Zn3As2 (P42/nmc) by r2SCAN shifted to the HSE06 gap -> n∞ 3.62, electronic dielectric constant 13.1, n at 589 nm 4.72, birefringence in the long-wavelength limit 0.016, optical anisotropy Δn (589 nm) 0.089, direct absorption onset at α = 1 μm⁻¹ 1.16 eV
SrCrO₄ (Cmcm) by r2SCAN shifted to the HSE06 gap -> n∞ 1.96, electronic dielectric constant 3.86, n at 589 nm 2.03, birefringence in the long-wavelength limit 0.082, optical anisotropy Δn (589 nm) 0.093, Abbe number Vd 19; vs measured: SrCrO4 (P21/c): refractive index 2.01
La₂Al₄O₉ (Pbam) by r2SCAN shifted to the HSE06 gap -> n∞ 1.84, electronic dielectric constant 3.38, n at 589 nm 1.86, birefringence in the long-wavelength limit 0.067, optical anisotropy Δn (589 nm) 0.071, Abbe number Vd 45
Y2Ti2O7 (C2/m) by r2SCAN shifted to the HSE06 gap -> n∞ 1.91, electronic dielectric constant 3.65, n at 589 nm 1.95, birefringence in the long-wavelength limit 0.024, optical anisotropy Δn (589 nm) 0.028, Abbe number Vd 34; vs measured: Y2Ti2O7 (Fd-3m): refractive index 2.34 (quoted bulk value)
Y2GeO4(CO3) (P-1) by r2SCAN shifted to the HSE06 gap -> n∞ 1.80, electronic dielectric constant 3.25, n at 589 nm 1.82, birefringence in the long-wavelength limit 0.079, optical anisotropy Δn (589 nm) 0.083, Abbe number Vd 57
TlLaP₂S₆ (P2₁/c) by r2SCAN+rVV10 shifted to the HSE06 gap -> n∞ 2.45, electronic dielectric constant 6.00, n at 589 nm 2.58, birefringence in the long-wavelength limit 0.113, optical anisotropy Δn (589 nm) 0.127, Abbe number Vd 15
Cs₂GaH₅ (I4mm) by r2SCAN shifted to the HSE06 gap -> n∞ 1.73, electronic dielectric constant 3.01, n at 589 nm 1.79, birefringence in the long-wavelength limit 0.073, optical anisotropy Δn (589 nm) 0.097, direct absorption onset at α = 1 μm⁻¹ 2.99 eV
RbKCu4P2 (I-4m2) by r2SCAN+rVV10 shifted to the HSE06 gap -> n∞ 2.92, electronic dielectric constant 8.51, n at 589 nm 3.81, birefringence in the long-wavelength limit 0.250, optical anisotropy Δn (589 nm) 0.255, direct absorption onset at α = 1 μm⁻¹ 1.45 eV